According to r²SCAN+rVV10, scheelite-type RbReO4 has a K_0 of 27 GPa. When RbReO4 (I41/a) is measured, the bulk modulus is 19.5 GPa (synchrotron powder XRD in a diamond-anvil cell).
According to GGA-PBEsol, Ca4Cu8PbGeAs6 [I-42m] has a density of states N(E) averaged over approximately E_F ± 0.4 eV of 0.270 states/eV per atom.